DFT results

## MgAg2SnS4 (No. 111), (001)-plane biaxial strain: -3%
r2SCAN+D3(BJ)-ATM results
E(ε) − E(0): 7.056 meV atom⁻¹
half-trace of the in-plane stress tensor (compression negative): -1.626 GPa

## LiTlNiF6 (No. 102)
HSE results
maximum absolute local magnetic moment on Ni (atomic-sphere integration): 1.76 μ_B

## K3EuGe3O8(OH)2 (No. 62)
r²SCAN results
cell volume per atom: 15.1 A^3/atom
lab value: volume 15.11 Å³/atom (296 K, diffraction)

## Li2MnV2S6 (No. 12)
r²SCAN results
magnetization: 0.43 T
P(EF): 100 %

## InGeCrF6 (P3), +1.5% uniaxial strain along [11-20]
DFT-LDA results
net spin moment: 0.33 μB per atom

## NaMoTl2F6 (No. 225), (111)-plane biaxial strain: +1%
PET-OMat-S (machine-learned potential) results
minimum optical phonon frequency ω_min at the Γ point (imaginary modes negative): -44.86 cm^-1

## In4SnO8 (No. 12), uniaxial [001] strain of -0.8%
r2SCAN+rVV10 results
E(ε) − E(0): 0.307 meV atom⁻¹
longitudinal stress in uniaxial tension (+) or compression (−): -0.857 GPa

## Y2BiO2 (001) on AgCoO2 (10-12)
r2SCAN+rVV10 results
minimum atom–atom distance between film and substrate: 2.23 Å
interfacial dipole: -1.10 eV

## Cd2OS (Cm), (30-1) surface, ending in CdOS (out of CdO2S2) over Cd, from the bulk band edges
HSE results
surface electron affinity: 5.43 eV

## Ca3Se2S (Immm)
r2SCAN+rVV10 and r2SCAN results
frequency ω of the strongest infrared-active mode: 217 cm^-1
IR intensity of the most intense mode: 549 km/mol
total integrated IR intensity: 2108 km/mol
maximum polar LO phonon wavenumber: 309 cm^-1

## PtCr2O8 (No. 12), electron transport
HSE06 with spin–orbit coupling results
Seebeck coefficient α for a doping density of 1e+18/cm³ at 600 K: -701 uV/K
Seebeck coefficient α for a doping density of 1e+19/cm³ at 600 K: -503 uV/K
Seebeck coefficient α for a doping density of 1e+20/cm³ at 600 K: -308 uV/K
Seebeck coefficient α for a doping density of 1e+21/cm³ at 600 K: -130 uV/K

## LaYO2(O2) (No. 8)
r²SCAN results
low-frequency dielectric constant: 14.3

## indium monotelluride (No. 166), V_Te defect, growth conditions most conducive to defect formation
r2SCAN+rVV10 with HSE06 band edges results
ΔEf(q = 0) with the Fermi energy at the VBM: 1.48 eV
ΔEf(q = -1) with the Fermi energy at the VBM: 1.96 eV
ΔEf(q = -2) with the Fermi energy at the VBM: 2.59 eV
ΔEf(q = -3) with the Fermi energy at the VBM: 4.17 eV

## corundum-type indium oxide (No. 167), (11-20)-plane biaxial strain: -1.5%
GGA-PBEsol results
remark: doubtful
low-frequency dielectric constant: 12.8

## Co2Pt4CuAu (No. 99)
r²SCAN results
modulus of the Co atomic spin moment with SO coupling: 2.21 μ_B
net spin magnetic moment including spin–orbit interaction: 5.14 μB per formula unit

## Sn3GeO8 (P3221)
HSE results
computed smallest direct gap: 4.00 eV
mass density: 4.51 g/cm^3
formation energy with respect to competing phases: 264 meV atom⁻¹